Calculated properties

Task: estimate the r2SCAN result for cubic ZrZn (space group Pm-3m).
Answer: volume 18.4 Å³ per atom
When ZrZn (Pm-3m) is measured, the volume is 18.56 Å³/atom (diffraction).

Q: What does r²SCAN+U give for orthorhombic Mn2FeO5 (space group Cmcm)?
A: The magnetisation is 0.26 T and the spin polarisation at Fermi level is 100 %.

Task: estimate the r2SCAN result for tetragonal Ca4Au5In (space group P4/mmm).
Answer: mean Bader basin volume (Ca) 13.6 Å³, mean Bader basin volume (Au) 31.0 Å³ and mean Bader basin volume (In) 19.3 Å³

Q: What does r2SCAN give for monoclinic Li2Ag3PuO6 (space group C2/m)?
A: The energy above hull is 0.0 meV/atom, the cohesive energy is 4.23 eV/atom, the density is 7.31 g/cm³ and the formation energy with spin-orbit coupling is -1.610 eV/atom.

Q: What does r2SCAN give for monoclinic KInP2O7(110) surface (space group P21/c) (terminated by O over half a plane of K2O2 and K, from the bulk band edges)?
A: The surface ionization energy is 7.17 eV.

Q: What does r2SCAN give for Pt5PbSi (space group P4/mmm)?
A: The states at the Fermi level per eV per atom of its element (Pt 5d) is 0.16, the states at the Fermi level per eV per atom of its element (Pb 6s) is 0.034, the states at the Fermi level per eV per atom of its element (Pb 6p) is 0.13 and the states at the Fermi level per eV per atom of its element (Si 3p) is 0.038.

Q: What does r²SCAN+rVV10 with HSE06 band edges give for SrSnO3 (001) on top of Pr2O2S (01-11) (remark: 4f levels left out)?
A: The valence offset (film less substrate) is -1.88 eV and the conduction offset (film less substrate) is -2.18 eV.

Task: estimate the r2SCAN result for La4Ni2Pd5 (space group P2/m).
Answer: interband ε2 (0.5 eV) 53, interband ε2 (0.75 eV) 33, interband ε2 (1 eV) 26, interband ε2 (1.25 eV) 23, interband ε2 (1.5 eV) 19 and interband ε2 (2 eV) 17

Q: What does r2SCAN give for Tl2PbThS4 (space group P2/m)?
A: The r2SCAN gap without the coupling is 1.53 eV.

Task: estimate the PBEsol result for Li2MgI4 (space group Cmmm).
Answer: volume 29.4 Å³ per atom

Q: What does r2SCAN give for orthorhombic ordered TiSi0.75Ge0.25 (space group Cmmm)?
A: The theoretical band gap is 0.00 eV.

Task: estimate the r2SCAN result for tetragonal Ca5Mg2Zn2Ga (space group P4/mbm).
Answer: mean Bader charge (Ca) 1.26 e, mean Bader charge (Mg) -0.27 e, mean Bader charge (Zn) -1.81 e and mean Bader charge (Ga) -2.12 e